Simulation summary

Compound, Symmetry, experimental value, Theory, Remark, Result
SmRhSe₃, Pnma, -, DFT (PBE), 4f levels left out, computed smallest direct gap 0.35 eV
NiWMoO₇, R3, -, r²SCAN+U, -, computed smallest direct gap 3.79 eV
Cs₃BiBr₆, P4₂/m, -, HSE06 hybrid DFT, -, computed smallest direct gap 4.35 eV; computed E_gap with SO coupling 3.22 eV
LuAsO4, I41/a, -, HSE06 hybrid DFT, -, computed smallest direct gap 5.91 eV
rhombohedral BiI₃, -, "smallest direct gap 1.96 eV (single crystal, spectroscopic ellipsometry)", HSE06 hybrid DFT, -, computed smallest direct gap 3.13 eV
Li₂FeGaTe₄, P4̄m2, -, HSE06 hybrid DFT, -, computed smallest direct gap 1.47 eV
Li₃SbS₄, Pmn2₁, -, r²SCANh, -, computed smallest direct gap 3.40 eV; computed E_gap with SO coupling 3.35 eV; ρ 2.57 g/cm3; energy above the convex hull of competing phases -36 meV per atom
NbOCl₂, C2, -, HSE06 hybrid DFT, -, computed smallest direct gap 1.96 eV
famatinite Cu3SbS4, I-42m, "band gap 0.74 eV (famatinite, 298 K)", HSE06 hybrid DFT, -, computed smallest direct gap 0.42 eV; computed E_gap with SO coupling 0.41 eV
LiBiSe₂, R3̄m, -, HSEsol, -, computed smallest direct gap 1.47 eV; computed E_gap with SO coupling 0.74 eV; ρ 6.66 g/cm3; energy above the convex hull of competing phases -22 meV per atom
Fe(OH)₂F, P1, -, HSE06 hybrid DFT, -, computed smallest direct gap 4.37 eV
SnGeSe2, R3m, -, DFT (PBE), -, computed smallest direct gap 0.35 eV
BaAl2S4, Ama2, "BaAl2S4 (cubic, Pa-3): band gap 4.1 eV", HSE06 hybrid DFT, -, computed smallest direct gap 4.78 eV
PbAl₂Te₄, I4̄2m, -, HSE06+D3, -, computed smallest direct gap 1.93 eV; ρ 5.23 g/cm3; energy above the convex hull of competing phases 151 meV per atom
Pb₂AuReO₆, P1̄, -, HSE06 hybrid DFT, -, computed smallest direct gap 3.22 eV
NaLi₂F₃, Cmc2₁, -, r2SCAN meta-GGA, -, computed smallest direct gap 7.39 eV
Sr₂Cd₃O₅, R3m, -, HSE06 hybrid DFT, -, computed smallest direct gap 2.06 eV; ρ 5.82 g/cm3
LiCr₂F₆, P4₂nm, -, r²SCAN+U, -, computed smallest direct gap 0.63 eV
BaSr3Ti4O12, P4/mmm, "Ba0.25Sr0.75TiO3 (alloy, Pm-3m): band gap 3.4 eV (film, UV-vis spectrophotometry)", HSE06 hybrid DFT, -, computed smallest direct gap 3.56 eV
Zn₂GaPS₂, Imm2, -, HSE06 hybrid DFT, -, computed smallest direct gap 3.10 eV
Fe3GeO6, Cc, -, r²SCAN+U, -, computed smallest direct gap 0.78 eV
Li₃Mn₂O₅, P1̄, -, r²SCAN+U, -, computed smallest direct gap 0.84 eV
SrSiN2, R-3m, "SrSiN2 (P21/c): optical gap 4.2 eV (roughly, at an unstated temperature)", HSE06 hybrid DFT, -, computed smallest direct gap 2.57 eV
LiHgVO4, P-421m, -, HSE06 hybrid DFT, -, computed smallest direct gap 4.02 eV